First-principles data

Y₃Au₂Al₉ (Immm, #71) | DFT (r2SCAN) | volume: 19 Å³ per atom
rock salt BaO (Fm3̄m, #225) | r²SCAN+rVV10 | volume: 21 Å³ per atom
Li₃MnTaO₆ (C2, #5) | r²SCAN with spin–orbit coupling | spin magnetisation: 0.32 T
Na₂Mg₂BiP (P4mm, #99) | DFT (r2SCAN) | energy above hull: 46 meV/atom | cohesive energy: 2.48 eV/atom | density: 3.71 g/cm³ | formation energy with spin-orbit coupling: -0.594 eV/atom
RhGe₄ (P3₁21, #152) | DFT (r2SCAN) | plasma energy: 2.4 eV | root mean square Fermi speed: 0.35 ×10⁶ m/s | states of both spins at Fermi level: 0.31 per eV per atom | electron phonon coupling lambda: 0.59 | transport electron phonon coupling: 0.58 | phonon energy below which half of the transport coupling lies: 15 meV
Ba3P4 (Fdd2) | r²SCAN+rVV10 | vibrational free energy (50 K): 30 meV/atom | vibrational free energy (100 K): 25 meV/atom | vibrational free energy (200 K): 3 meV/atom | vibrational free energy (298 K): -29 meV/atom | vibrational free energy (600 K): -171 meV/atom | vibrational free energy (1000 K): -419 meV/atom
Zr₃Mn₄Si₄ (Immm, #71) | PBEsol+DMFT at 600 K with a fixed double counting, paramagnetic | paramagnet's gap by DMFT: 0.0 eV | mass enhancement by DMFT: 3.96 | electronic heat capacity coefficient γ by DMFT, per formula unit: 171.2 mJ/(mol K²) | largest instantaneous local moment along one axis by DMFT: 2.63 μB | paramagnet's largest lasting local moment along one axis by DMFT: 1.90 μB
Mg2Pd5Al (Pbam) | DFT (r2SCAN) | calculated band gap: 0.0 eV
Sc₅TiAu₆ (Immm, #71) | DFT (r2SCAN) | electrons per atom (filled shells, Sc 3d): 1.9 | band centre from the Fermi level (filled shells, Sc 3d): -2.43 eV | electrons per atom (filled shells, Ti 3d): 2.9 | band centre from the Fermi level (filled shells, Ti 3d): -1.08 eV | electrons per atom (filled shells, Au 5d): 9.6 | band centre from the Fermi level (filled shells, Au 5d): -5.17 eV
CaY2Bi2 (P4/mbm) | r²SCAN+rVV10 | states at the Fermi level per eV per atom of its element (Ca 3d): 0.24 | states at the Fermi level per eV per atom of its element (Y 4d): 0.43 | states at the Fermi level per eV per atom of its element (Bi 6s): 0.002 | states at the Fermi level per eV per atom of its element (Bi 6p): 0.036
SrPb2GeTe4 (P2/m) | r²SCAN+rVV10 | energy of formation: -0.7 eV per atom
Co5Mo3 (P4/mmm) | SevenNet-l3i5 (machine-learned potential) (remark: not the ground state; doubtful: it relaxed to a cell whose proportions differ from the given one's by over 8%) | energy of formation: 0.0 eV per atom
Na₄PdPtH₄ (P4/mmm, #123) | DFT (r2SCAN) | resistivity times mean free path along worst axis: 725 ×10⁻¹⁶ Ω m²
Ba2Au4Ge3Sb (P-4m2) | DFT (r2SCAN) | volume: 24 Å³ per atom
Hf₆GeAs₂ (P6̄2m, #189), P6̄2m configuration, 42% heteroatomic pairs | PET-MAD-S 1.6 (machine-learned potential) | shear modulus (Hill average): 63.82 GPa | Young's modulus (Hill average): 164.8 GPa | elastic constant C11: 214.3 GPa | elastic constant C12: 86.65 GPa | elastic constant C13: 102.1 GPa | elastic constant C33: 176.3 GPa
ZrMnP (P6̄2m, #189) | DFT (r2SCAN) | energy of formation: -1.1 eV per atom
PdAu14Sn (Amm2) | DFT (r2SCAN) | volume: 18 Å³ per atom
Y2Mo4O15 (P21/c) | r²SCAN with spin–orbit coupling | r2SCAN gap with the coupling: 3.76 eV [experimental value: optical gap 3.5 eV (roughly, from a Tauc plot for an indirect gap, at an unstated temperature, by diffuse reflectance, on a powder)]
SrGeH6 (Fm-3m) | DFT-PBEsol | calculated band gap: 1.0 eV
CuPdScO₄ (Imma, #74) | DFT (r2SCAN) | electron mass (along b): 0.71 m_e | electron mass (along a): 1.1 m_e | electron mass (along c): 1.2 m_e
Bi₂SbSe₄ (C2/m, #12) | r²SCAN+rVV10 | bulk modulus: 41 GPa
CrAl (Fd-3m), +3% biaxial strain in the (110) plane | WC | net moment: 0.0 μB per atom
Sc₂NiP₂ (P6₃/mmc, #194) | DFT (r2SCAN) | absorption of a small sphere in water (400 to 700 nm): 14 μm²/μm³ | absorption of a small sphere in water (700 to 1350 nm): 6.5 μm²/μm³
scheelite-type NaReO₄, evaluated at temperature T = 300 K | DFT (r2SCAN) | frequency below which heat is carried in 100 nm grains (50%): 47 cm-1
Mn₄Al₅Pb (P4/nmm, #129) | DFT (r2SCAN) | bulk modulus: 61 GPa
YRh₆As₄ (P6̄m2, #187) | DFT (r2SCAN) | interband ε2 (3 eV): 15 | interband ε2 (5 eV): 9.9
Rb2LiTiCl6 (C2/m) | r²SCAN+U+rVV10 | mean Bader charge (Rb): 0.89 e | mean Bader charge (Li): 0.90 e | mean Bader charge (Ti): 1.91 e | mean Bader charge (Cl): -0.76 e
InO (I4/mmm), (001) surface, ending in In over 2 O, from the bulk band edges | DFT (r2SCAN) | surface electron affinity: 4.3 eV
ZnNiPt2O6 (Cmmm) | r²SCAN+U | volume: 11 Å³ per atom
cubic BaF₂ (Fm3̄m, #225) | HSE06+BSE | binding energy of the lowest direct exciton: 1.276 eV | energy of the lowest bright exciton: 7.600 eV | refractive index at 589 nm with excitons: 1.625 [experimental value: refractive index 1.47 (transparent region)]
BaCa₉Ir₂₀ (R3̄m, #166) | DFT (r2SCAN) | bulk modulus: 177 GPa
Mg₂SnSiN₄ (P2₁, #4), C_N defect (site 4 of 4), 1 out of 16 | DFT (r2SCAN) | net spin moment of the cell: 1 μB | largest spin moment on one atom: 0.452 μB